DFT results

When Cs2LiAlCl6 [P-3m1, no. 164] is calculated with HSE06+BSE, the binding energy of the lowest Q = 0 exciton is 1.187 eV and the RI at 589 nm (incl. excitons) is 1.806.
When orthorhombic lanthanum tantalate (uniaxially strained by +3% along [100]) is calculated with HSE06+BSE (remark: doubtful), the binding energy of the lowest Q = 0 exciton is 0.383 eV and the RI at 589 nm (incl. excitons) is 2.269.
In the lab, KF (Fm-3m) shows an exciton binding energy of 0.9 eV (tightly bound (Frenkel) exciton) and a refractive index of 1.362 (at 589 nm). When rock-salt potassium fluoride is calculated with HSE06+BSE, the binding energy of the lowest Q = 0 exciton is 1.732 eV, the energy of the lowest optically active exciton is 6.366 eV and the RI at 589 nm (incl. excitons) is 1.468.
We ran HSE06+BSE on COSe [R3m, no. 160] (under an applied pressure of 1 GPa) and found that its binding energy of the lowest Q = 0 exciton is 2.880 eV and its energy of the lowest optically active exciton is 4.292 eV.
We ran G0W0+BSE on Ca3SSe2 [Immm, no. 71] and found that its binding energy of the lowest Q = 0 exciton is 0.373 eV and its RI at 589 nm (incl. excitons) is 2.285.
We ran HSE06+BSE on AgBC4N4 (silver tetracyanoborate) [P-43m, no. 215] (under an applied pressure of 3 GPa) and found that its binding energy of the lowest Q = 0 exciton is 1.794 eV, its energy of the lowest optically active exciton is 4.316 eV and its RI at 589 nm (incl. excitons) is 1.731.
We ran HSE06+BSE on ScGaF6 [R-3] and found that its binding energy of the lowest Q = 0 exciton is 2.709 eV, its energy of the lowest optically active exciton is 6.859 eV and its RI at 589 nm (incl. excitons) is 1.564.
We ran HSE06+BSE on Rb3NbO4 [I-42m, no. 121] and found that its binding energy of the lowest Q = 0 exciton is 1.095 eV and its RI at 589 nm (incl. excitons) is 1.690.
We ran HSE06+BSE on Fr2KInCl6 [Fm-3m] and found that its binding energy of the lowest Q = 0 exciton is 1.316 eV, its energy of the lowest optically active exciton is 4.181 eV, its strong-absorption onset (α = 10 μm⁻¹) is 4.040 eV, its optical reflectivity at a wavelength of 589 nm is 8.029 % and its refractive index at 589 nm is 1.791.
We ran HSE06+BSE on BiGaF6 [R-3] (+0.5% biaxial strain in the (11-20) plane) and found that its binding energy of the lowest Q = 0 exciton is 1.279 eV, its energy of the lowest optically active exciton is 5.287 eV and its RI at 589 nm (incl. excitons) is 1.704.
When CaO3 [Aea2, no. 41] is calculated with HSE06+BSE, the binding energy of the lowest Q = 0 exciton is 2.452 eV.
When Sn2H2Cl4 [P21/c] (at 2 GPa) is calculated with HSE06+BSE, the binding energy of the lowest Q = 0 exciton is 0.595 eV and the RI at 589 nm (incl. excitons) is 2.232.
We ran HSE06+BSE on C6H8O4 [P1, no. 1] (+1.2% biaxial strain parallel to (010)) and found that its binding energy of the lowest Q = 0 exciton is 2.456 eV.
When TlGaF6 [R-3] (on the lattice of InGaF6) is calculated with G0W0+BSE, the binding energy of the lowest Q = 0 exciton is 0.969 eV, the energy of the lowest optically active exciton is 5.322 eV and the RI at 589 nm (incl. excitons) is 1.642.
When GaAsO4 (gallium arsenate) [C222_1, no. 20] is calculated with HSE06+BSE, the binding energy of the lowest Q = 0 exciton is 1.158 eV and the RI at 589 nm (incl. excitons) is 1.729.
When LaCO [C2/m] is calculated with HSE06+BSE (remark: doubtful), the binding energy of the lowest Q = 0 exciton is 0.520 eV and the RI at 589 nm (incl. excitons) is 2.185.
When Te2SeSO8 [Cm, no. 8] (uniaxial ε_[010] = +1%, ε⊥ = 0) is calculated with G0W0+BSE, the binding energy of the lowest Q = 0 exciton is 0.475 eV, the energy of the lowest optically active exciton is 4.253 eV and the RI at 589 nm (incl. excitons) is 2.228.
When ilmenite-type zinc metatitanate [R-3, no. 148] (uniaxially strained by +0.5% along [0001]) is calculated with HSE06+BSE, the binding energy of the lowest Q = 0 exciton is 0.420 eV, the energy of the lowest optically active exciton is 4.455 eV and the RI at 589 nm (incl. excitons) is 2.394.
When BaAgPO4 [I-4, no. 82] is calculated with HSE06+BSE, the binding energy of the lowest Q = 0 exciton is 1.305 eV, the energy of the lowest optically active exciton is 3.187 eV, the optical reflectivity at a wavelength of 589 nm is 6.794 % and the refractive index at 589 nm is 1.705.
We ran HSE06+BSE on Al2CN2O2 [P6_3/mmc, no. 194] and found that its binding energy of the lowest Q = 0 exciton is 1.614 eV and its RI at 589 nm (incl. excitons) is 1.859.
When K3ClBr2 [P-3m1, no. 164] is calculated with HSE06+BSE, the binding energy of the lowest Q = 0 exciton is 1.122 eV, the energy of the lowest optically active exciton is 4.495 eV and the RI at 589 nm (incl. excitons) is 1.754.
When LiAlSiGeO6 [P2] (-0.5% biaxial strain in the (010) plane) is calculated with G0W0+BSE, the binding energy of the lowest Q = 0 exciton is 1.275 eV, the energy of the lowest optically active exciton is 6.898 eV and the RI at 589 nm (incl. excitons) is 1.543.
Experiment gives CaO (Fm-3m) a refractive index of 1.84 (lime, average index). When rock-salt quicklime is calculated with HSE06+BSE, the binding energy of the lowest Q = 0 exciton is 0.480 eV, the energy of the lowest optically active exciton is 5.208 eV and the RI at 589 nm (incl. excitons) is 2.018.
When CH4N2Se [Pmc21] (on the lattice of CH4N2S) is calculated with HSE06+BSE (remark: doubtful: a control may not isolate what it is meant to, or may not be quite as described), the binding energy of the lowest Q = 0 exciton is 1.038 eV and the energy of the lowest optically active exciton is 3.239 eV.
When NbCl5 (niobium pentachloride) [P6_3/mmc, no. 194] is calculated with HSE06+BSE, the binding energy of the lowest Q = 0 exciton is 2.601 eV and the energy of the lowest optically active exciton is 1.781 eV.
When LuCoH6 [R-3m, no. 166] ((0001) in-plane biaxial strain of +2.25%, no out-of-plane cell relaxation) is calculated with HSE06+BSE (remark: doubtful), the binding energy of the lowest Q = 0 exciton is 0.518 eV.
When RbNa2CuO2 [I4mm] is calculated with HSE06+BSE, the binding energy of the lowest Q = 0 exciton is 1.531 eV.
We ran HSE06+BSE on Zr2TiSnO8 [C222, no. 21] and found that its binding energy of the lowest Q = 0 exciton is 1.163 eV, its energy of the lowest optically active exciton is 4.087 eV and its RI at 589 nm (incl. excitons) is 2.112.
In experiments on RbBe2F5 (phase not stated), the refractive index is 1.332 (mean index). When RbBe2F5 [C2, no. 5] is calculated with HSE06+BSE, the binding energy of the lowest Q = 0 exciton is 1.952 eV, the energy of the lowest optically active exciton is 7.664 eV and the RI at 589 nm (incl. excitons) is 1.425.
When C10H6B2F4N4 [C2/m, no. 12] is calculated with G0W0+BSE, the binding energy of the lowest Q = 0 exciton is 1.479 eV, the energy of the lowest optically active exciton is 5.269 eV and the RI at 589 nm (incl. excitons) is 1.689.
Experimentally, ZrSiO4 (zircon, I41/amd) has a refractive index of 1.92 (at 589 nm, 298 K). When reidite (ZrSiO4) [I41/a] is calculated with HSE06+BSE, the binding energy of the lowest Q = 0 exciton is 0.787 eV, the energy of the lowest optically active exciton is 5.345 eV and the RI at 589 nm (incl. excitons) is 2.115.
When BaGeAs2O8 [C2/m, no. 12] (-0.5% biaxial strain parallel to (001)) is calculated with HSE06+BSE, the binding energy of the lowest Q = 0 exciton is 0.726 eV, the energy of the lowest optically active exciton is 4.529 eV and the RI at 589 nm (incl. excitons) is 1.845.